| formula | volume of the conventional unit cell, experimental |
|---|---|
| AlN (P63mc, 4 atoms per cell, diffraction) | 41.72 Å³, or 10.43 Å³ per atom |
| Sr4Al6WO16 (I-43m, Z = 2, diffraction) | 835.9 Å³, or 15.48 Å³ per atom |
| ZrB (fcc, Fm-3m, Z = 4) | 103.8 Å³, or 12.98 Å³ per atom |
| B (tetragonal boron-I, P42/nnm, 50 atoms per cell, powder) | 391.1 Å³, or 7.82 Å³ per atom |
| MnPSe3 (R-3, hexagonal axes, 30 atoms per cell, 295 K, powder X-ray diffraction) | 705.8 Å³, or 23.53 Å³ per atom |
| Ba3NdRu2O9 (hexagonal BaTiO3 type, P63/mmc, Z = 2, X-ray diffraction) | 448.6 Å³, or 14.95 Å³ per atom |
| GdCoGa5 (HoCoGa5 type, P4/mmm, Z = 1) | 121.4 Å³, or 17.34 Å³ per atom |
| VFe2Si (Fm-3m, Z = 4, diffraction) | 178.5 Å³, or 11.15 Å³ per atom |
| CsCl (β (B1, rock-salt), Fm-3m, 8 atoms per cell, high-temperature phase, above 730 K) | 359.4 Å³, or 44.93 Å³ per atom |
| KHoS2 (α-NaFeO2 type, R-3m, hexagonal axes, 12 atoms per cell) | 303.4 Å³, or 25.29 Å³ per atom |
| Cu3AsS4 (luzonite, I-42m, Z = 2) | 292 Å³, or 18.25 Å³ per atom |
| Hg3SO6 (P3121, Z = 3, X-ray oscillation and Weissenberg photographs) | 431.3 Å³, or 14.38 Å³ per atom |
| NiS2 (Pa-3, Z = 4, synchrotron powder XRD) | 182.8 Å³, or 15.23 Å³ per atom |
| SrPt4Ge12 (filled skutterudite, Im-3, 34 atoms per cell) | 647.4 Å³, or 19.04 Å³ per atom |
| PbS (rock salt, Fm-3m, 8 atoms per cell, 298 K) | 208.5 Å³, or 26.07 Å³ per atom |
| Nb3Sn (cubic A15, Pm-3n, Z = 2, 300 K, X-ray powder diffraction) | 148.3 Å³, or 18.54 Å³ per atom |